First-principles data

Formula & Symmetry & System & Functional & Remark & Result & experiment \\
\hline
tetragonal ordered Sn0.5Ge0.25Si0.25 & P-4m2 & under biaxial strain of -1.5% in the (001) plane, other dimensions fixed & TASK & - & calculated Eg 0.60 eV & - \\
orthorhombic Hf2Ni3Rh3 & Pmmm & - & DFT (r2SCAN) & - & G 107 GPa; elastic modulus 274 GPa; Poisson's ratio ν 0.28; ρ_calc 12.5 g/cc; B 212 GPa; universal anisotropy index (5G_V/GR + KV/KR − 6) 0.44 & - \\
wurtzite gallium mononitride & - & nearest-neighbor Be_Ga–Sc_Ga pair & hybrid DFT (HSE06) & - & acceptor ionization energy (0/-1) 0.46 eV; (0/-1) charge transition level below the CBM 2.73 eV & - \\
Nb2O5 (111) with an Ag (111) overlayer & - & - & r²SCAN+rVV10 with HSE06 band edges & - & n-type SBH 0.58 eV & - \\
C4H12N6NiS2 & P21/c & - & r²SCAN+rVV10 & - & V/N 9.1 A^3/atom & volume = 9.42 Å³/atom (150 K, diffraction) \\
Sr2YMoO6 & P21/c & - & hybrid DFT (HSE06) & - & calculated Eg 1.24 eV & - \\
non-crystalline Ge50Ga20S30 & - & - & r²SCAN+rVV10 & a learned potential made the glass; its conductivities tend to be high & minimum thermal conductivity at room temperature (Cahill-Pohl model) 0.62 W/m-K; glass-limit thermal conductivity from Cahill's formula for T ≫ ΘD 0.66 W/m-K; longitudinal acoustic (LA) sound velocity vLA 4.38 km s⁻¹; transverse sound velocity vt 2.54 km s⁻¹ & - \\
trigonal TiSnS2Te2 & P3m1 & - & r²SCAN+D3(BJ) & - & ΔHf -0.72 eV atom⁻¹ & - \\
orthorhombic C4H16Cl6N2Pt & Immm & under uniaxial strain of -2.4% in the [100] direction, other dimensions fixed & HSE06+D3(BJ) & doubtful & me* 1.39 m_e & - \\
Ti2Pd2AlSb & I-42d & N on Sb's site, in the growth that favours it most & r²SCAN with HSE06 band edges & further charges may be stable & formation energy at the VBM for charge state +2 5.87 eV; formation energy at the VBM for charge state 0 5.87 eV; formation energy at the VBM for charge state -1 6.49 eV; formation energy at the VBM for charge state -3 8.23 eV; formation energy at the VBM for charge state -4 9.28 eV & - \\
WNiB2 & Pnma & - & DFT (r2SCAN) & metallic, and in good metals electrons carry most of the heat & electronic contribution to the thermal conductivity at room temperature (Wiedemann–Franz law) 29 W/m-K; ratio of bulk to shear moduli (K/G) 1.93; longitudinal wave velocity 6.76 km s⁻¹; shear-wave speed cs 3.74 km s⁻¹; Debye sound velocity vD 4.17 km s⁻¹; Debye characteristic temperature 595 K; minimal lattice thermal conductivity (k_min) 1.8 W/m-K & - \\
orthorhombic NiRh2Te2 & Ibam & - & DFT (r2SCAN) & - & interband ε2 at 0.5 eV 54; interband ε2 at 0.75 eV 46; interband ε2 at 1 eV 35; interband ε2 at 1.25 eV 33; interband ε2 at 1.5 eV 34; interband ε2 at 2 eV 25 & - \\
tetragonal YCu4 & I4/mmm & - & DFT (r2SCAN) & - & elastic tensor component C11 162 GPa; elastic tensor component C12 104 GPa; elastic tensor component C13 73.6 GPa; elastic tensor component C33 165 GPa; elastic tensor component C44 2.5 GPa; elastic tensor component C66 40.2 GPa & - \\
tetragonal Ti5WMn4 & P4/mmm & 12 GPa & hybrid DFT (HSE06) & - & electronic DOS in a window of about ±0.2 eV centered on the Fermi energy 0.627 states/eV per atom & - \\
rhombohedral ordered FrBr0.5Cl0.5 & R-3m & - & r²SCAN+rVV10 & - & energy above the convex hull 52 meV atom⁻¹; ρ_calc 4.96 g/cc; formation energy per atom including spin-orbit coupling -2.077 eV atom⁻¹ & - \\
tetragonal Ca2AgSn2 & P4/mbm & - & DFT (r2SCAN) & - & ε1 at 633 nm -1.5; imaginary part of the dielectric function at 633 nm 21 & - \\